Ti4Ir2O (space group Fd-3m) was studied in r2SCAN, where its B0 equals 221 GPa. When Ti4Ir2O (Fd-3m) is measured, the bulk modulus is 251.8 GPa.

Within r2SCAN, tetragonal Nb5Ge3 is found to have a B0 of 194 GPa.

Within PET-OMat-S (machine-learned potential), Pd2Ni2In2BiSb (space group Pm) is found to have a B0 of 92 GPa.

Within r2SCAN, Zr2RhZn3 (space group R-3m) is found to have a B0 of 135 GPa.

RbMnPO4 (space group P21) was studied in r2SCAN+U, where its B0 equals 38 GPa.

Within r2SCAN, Ba2Au4Ge3As (space group P-4m2) is found to have a B0 of 75 GPa.

Within r2SCAN, ZnTeO4 (space group Cmmm) is found to have a B0 of 146 GPa.

Ti2Ru3P2 (space group R3m) was studied in PET-MAD-S 1.6 (machine-learned potential), where its B0 equals 195 GPa.

Within r2SCAN, Sr2Ca(AsO4)2 (space group R-3m) is found to have a B0 of 96 GPa.

Within r2SCAN+U, Na2CoCl4 (space group Pnma) is found to have a B0 of 19 GPa.

Sc2NS (space group R3m) was studied in PBEsol, where its B0 equals 149 GPa.

Within r2SCAN, NaMgP (space group P63mc) is found to have a B0 of 48 GPa.

Within r2SCAN, Ta3Pd (space group Cmmm) is found to have a B0 of 208 GPa.

ScZr2Si2 (space group P4/mbm) was studied in r2SCAN, where its B0 equals 125 GPa.

Within r2SCAN, Sc3RhGa3 (space group C2/m) is found to have a B0 of 95 GPa.

MgRh4Zn2Al (space group P4/mmm) was studied in r2SCAN, where its B0 equals 180 GPa.

MnMoN (space group P4/nmm) was studied in r2SCAN, where its B0 equals 205 GPa.

Within r2SCAN, Sr2Pt4Al5 (space group Fmmm) is found to have a B0 of 82 GPa.

K3NS2O6·H2O (space group P-1) was studied in r2SCAN, where its B0 equals 28 GPa.

Within r2SCAN, MgPd2Sn (space group P4/mmm) is found to have a B0 of 124 GPa.

Within r2SCAN+rVV10, Ni2CrSe6 (space group C2/m) is found to have a B0 of 47 GPa.

Within r2SCAN, TiTa2Mo (space group Immm) is found to have a B0 of 186 GPa.

Within r2SCAN+rVV10, MgHfO3 (space group R-3) is found to have a B0 of 164 GPa.

CaMg(TeO3)2 (space group P21/c) was studied in r2SCAN, where its B0 equals 80 GPa.